{"formula": "MoTe2(0001)", "sg": "#194", "case": "against: TiO2", "expt.": "surface ionisation energy 4.9 eV ((0001) face, photoemission); MoTe2 (P63/mmc): surface electron affinity 4.14 eV (film, 5.6 nm, UPS valence edge combined with the Tauc gap)", "xc": "r2SCAN+rVV10", "E_vac − E_VBM (semilocal DFT) [eV]": 4.70, "surface χ (semilocal DFT) [eV]": 4.08}
{"formula": "CsAl2SbTe2(001)", "sg": "#115", "case": "atoms: as cut", "xc": "r2SCAN+rVV10", "E_vac − E_VBM (semilocal DFT) [eV]": 1.01, "surface χ (semilocal DFT) [eV]": -0.42}
{"formula": "Zn9O8(OH)F(100)", "sg": "#62", "xc": "r2SCAN+rVV10", "E_vac − E_VBM (semilocal DFT) [eV]": 8.13, "surface χ (semilocal DFT) [eV]": 6.78}
{"formula": "LiBC(11-20)", "sg": "#194", "xc": "DFT (r2SCAN)", "remark": "about 0.9 eV more on a face of like energy", "E_vac − E_VBM (semilocal DFT) [eV]": 3.85, "surface χ (semilocal DFT) [eV]": 2.78}
{"formula": "Ba2MgO3(001)", "sg": "#15", "xc": "r2SCAN+rVV10", "E_vac − E_VBM (semilocal DFT) [eV]": 4.76, "surface χ (semilocal DFT) [eV]": 0.71}
{"formula": "NiSO4(112)", "sg": "#63", "xc": "r2SCAN+U+rVV10", "E_vac − E_VBM (semilocal DFT) [eV]": 8.28, "surface χ (semilocal DFT) [eV]": 4.49}
{"formula": "ZnTe", "sg": "F-43m", "case": "(110) surface, atoms: as cut, against: water", "expt.": "surface ionisation energy 5.75 eV ((110) face); ZnTe (zincblende, F-43m): surface electron affinity 3.53 eV", "xc": "r2SCAN+rVV10", "E_vac − E_VBM (semilocal DFT) [eV]": 5.07, "surface χ (semilocal DFT) [eV]": 3.13}
{"formula": "chalcopyrite LiGaTe2(110)", "case": "atoms: as cut", "xc": "r2SCAN+rVV10", "E_vac − E_VBM (semilocal DFT) [eV]": 5.27, "surface χ (semilocal DFT) [eV]": 3.32}